DFT results

r²SCAN+rVV10 gives L21 Ru2VGa (111) a specific surface energy of 3.52 J m⁻². MS-PBEl predicts that ZrAlSb2 in No. 38 has a density of states N(E) averaged over approximately E_F ± 0.2 eV of 0.286 states/eV per atom and an average band velocity magnitude at E_F of 6.753 10⁵ m/s. r2SCAN meta-GGA gives BaAg2SnS4 (001) in No. 23 (top layer Ag, then 2 S) a direction-averaged surface stress (tensile positive) of 0.8 N/m. DFT-LDA gives the (110) surface of Y2Ni3 in Cmce (4.4 Å film) (remark: doubtful: it includes the strain energy of another functional's geometry) a specific surface energy of 1.81 J m⁻². HSE06 hybrid DFT predicts that Rb2PbF2Cl2 in I4/mmm has a calculated bandgap energy of 4.50 eV. r2SCAN meta-GGA gives ramsdellite-type titanium dioxide an electric field gradient (EFG) V_zz at titanium nuclei of -2.47 ×10²¹ V/m², a titanium electric field gradient (EFG) asymmetry parameter of 0.77, a modulus of the titanium nuclear quadrupole coupling e²Qq/h of 14.7 MHz and a highest nuclear quadrupole resonance frequency of titanium of 2.96 MHz. When TiO2 (I41/amd) is measured, the quadrupole coupling is 4.79 MHz (for Ti, for ⁴⁹Ti, at room temperature, by nuclear magnetic resonance, on a powder). When TiO2 (P42/mnm) is measured, the field gradient asymmetry is 0.19 (for Ti, at room temperature, by nuclear magnetic resonance, on a powder). DD-RSH-CAM gives CaB2O3F2 in P31m a calculated bandgap energy of 11.23 eV. r2SCAN meta-GGA gives Cs2Mo3O9(SeO3) in No. 173 (at a temperature of 300 K) a median speed of the phonons responsible for heat conduction along the easiest heat-flow direction of 1.3 km/s and a median heat-carrier lifetime in the most thermally conductive direction of 2.6 ps. r2SCAN meta-GGA predicts that LaIrPd in No. 74 has a Re(ε) at 633 nm of -3.8 and an imaginary permittivity ε″ at 633 nm of 24. r2SCAN meta-GGA predicts that D022 niobium trialuminide has a F_vib(50 K) of 49 meV/atom, a F_vib(100 K) of 48 meV/atom, a F_vib(200 K) of 39 meV/atom, a F_vib(298 K) of 21 meV/atom, a F_vib(600 K) of -75 meV/atom and a F_vib(1000 K) of -260 meV/atom. HSE06 hybrid DFT predicts that a neutral Pd vacancy (V_Pd) in La2PdSi3 in No. 69 (24-atom cell, chemical potentials of the pure elements) (remark: doubtful: it includes the strain energy of another functional's geometry) has a defect formation enthalpy ΔH_f of 2.65 eV. r2SCAN meta-GGA gives Y2NiCuC in No. 123 a R(450 nm) of 49 %, a R(550 nm) of 46 %, a R(633 nm) of 46 % and a R(650 nm) of 47 %. r²SCAN+rVV10 gives CdVO3 (111) in No. 62 a specific surface energy of 0.98 J m⁻². HSE06 hybrid DFT predicts that SrBeSbH in P3m1 has a calculated bandgap energy of 1.96 eV. r2SCAN meta-GGA predicts that Ir3Zn7 in No. 12 has an avg. Bader charge (Ir) of -0.91 e and an avg. Bader charge (Zn) of 0.39 e. r2SCAN meta-GGA predicts that Ba10Cu5O17 in No. 2 has a calculated bandgap energy of 0.00 eV. r2SCAN meta-GGA predicts that LiCoC4O4 in No. 215 (remark: without LO-TO splitting) has a highest optical phonon frequency at Γ of 2052 cm-1. r2SCAN meta-GGA predicts that Ba2GaTaO6 in No. 166 has an elastic modulus c11 of 242 GPa, an elastic modulus c12 of 91.5 GPa, an elastic modulus c13 of 75.8 GPa, an elastic modulus c33 of 296 GPa, an elastic modulus c44 of 52.8 GPa and an elastic modulus c14 of 2.1 GPa. r²SCAN with the gap of HSE06, with independent particles predicts that Sr5La19Bi3S29 in No. 1 has a film refractive index at 248 nm of 2.70. r2SCAN meta-GGA gives the (100) surface of La8AuZn2 in C2/m (9.0 Å film) a specific surface energy of 0.92 J m⁻². r2SCAN meta-GGA predicts that Ba2Pd2Pt in No. 71 has a CIELAB lightness L* of 72, a color coordinate a* of 1, a CIE b* of -3 and a metric chroma C*_ab of 3. r²SCAN+rVV10 shifted to the HSE06 gap gives Cs2NaAlP2 in No. 72 a static index of refraction (electronic only) of 2.44, an ε_inf of 5.96, a n(589 nm) of 2.68, a long-wavelength Δn of 0.084, a birefringence value (Δn) at λ = 589 nm of 0.147 and a direct absorption edge (α = 1 μm⁻¹) of 2.58 eV. r²SCAN+rVV10 predicts that C10H18N2O6Zn2 in No. 14 has an upper limit of the phonon spectrum of 3322 cm-1, a frequency of the highest longitudinal optical (LO) mode at the Γ point of 3320 cm-1, a centroid of the phonon DOS of 1164 cm-1, a T_D derived from the average phonon frequency of 2234 K, a largest frequency gap in the phonon band structure of 1327 cm-1 and a vibrational zero-point energy of 216.5 meV/atom. DFT-LDA gives a neutral Cd vacancy (V_Cd) (site 4 of 6) in Cd6S4SeTe in No. 156 (36-atom cell, chemical potentials of the pure elements) (remark: doubtful: it includes the strain energy of another functional's geometry) a defect formation enthalpy ΔH_f of 3.50 eV.